- rhombohedral LaAlO3, -1.6% uniaxial strain along [0001]: r2SCAN lowest optical phonon frequency at Γ (imaginary shown as negative) 65.47 cm^-1, mean phonon thermal conductivity κ_ph at a temperature of 300 K 12.50 W/m·K, lattice thermal conductivity perpendicular to the c axis at 300 K 11.75 W/m·K, c-axis phonon thermal conductivity κ_ph at T = 300 K 14.01 W/m·K, average lattice thermal conductivity of the isotopically pure crystal at 300 K 12.51 W/m·K [expt.: unstrained LaAlO3 (R-3c): thermal conductivity = 11.5 W/(m K) (295 K, dc heated bar), thermal conductivity = 9 W/(m K) (295 K)]
- rock-salt YN, +3% uniaxial strain along [001], other dimensions held: PBEsol lowest optical phonon frequency at Γ (imaginary shown as negative) -83.43 cm^-1